Measured properties

Ba3Fe3Se7 (P63mc, 26 atoms per cell, diffraction) | lab-measured | unit cell volume 751.8 Å³, or 28.92 Å³ per atom
Co2CrGa (Fm-3m, Z = 4, polycrystal, 295 K, powder X-ray diffraction) | lab-measured | unit cell volume 191.6 Å³, or 11.98 Å³ per atom
RbAuF4 (I4/mcm, Z = 4, single crystal, single-crystal diffraction) | lab-measured | unit cell volume 455.2 Å³, or 18.97 Å³ per atom
Mg3Cd (hexagonal, P63/mmc, 8 atoms per cell) | lab-measured | unit cell volume 173.1 Å³, or 21.64 Å³ per atom
C5H2OS2 (P-1, Z = 4, 173 K, diffraction) | lab-measured | unit cell volume 519 Å³, or 12.97 Å³ per atom
Cs2TeW3O12 (P63, 36 atoms per cell, 296 K, diffraction) | lab-measured | unit cell volume 577 Å³, or 16.03 Å³ per atom
BaSnF4 (tetragonal, P4/nmm, 12 atoms per cell) | lab-measured | unit cell volume 214.2 Å³, or 17.85 Å³ per atom
ZnNi (tetragonally distorted CsCl type, P4/mmm, 2 atoms per cell) | lab-measured | unit cell volume 23.98 Å³, or 11.99 Å³ per atom
EuH6Au3C6N6O3 (P63/mcm, 50 atoms per cell, 296 K, diffraction) | lab-measured | unit cell volume 697.3 Å³, or 13.95 Å³ per atom
Pr5Si4 (P41212, Z = 4, diffraction) | lab-measured | unit cell volume 934.8 Å³, or 25.97 Å³ per atom
Yb3Cu6Sn5 (Immm, 28 atoms per cell, diffraction) | lab-measured | unit cell volume 550.6 Å³, or 19.66 Å³ per atom
CaNa(ReO4)3 (ThCd[MoO4]3 type, hexagonal, P63/m, Z = 2, single crystal, 293 K, single-crystal XRD) | lab-measured | unit cell volume 542.2 Å³, or 15.95 Å³ per atom
TiN (cubic, Fm-3m, 8 atoms per cell) | lab-measured | unit cell volume 76.33 Å³, or 9.54 Å³ per atom
V2O3 (R-3c, hexagonal axes, Z = 6, 295 K, powder XRD) | lab-measured | unit cell volume 297.3 Å³, or 9.91 Å³ per atom
LiMgBi (MgAgAs type, F-43m, Z = 4) | lab-measured | unit cell volume 304.8 Å³, or 25.40 Å³ per atom
Rb2NaVF6 (Fm-3m, Z = 4, diffraction) | lab-measured | unit cell volume 607.2 Å³, or 15.18 Å³ per atom